The ionization potential of Bk is 6.20 eV.

What is the ionization potential of titanium? It is 6.83 eV.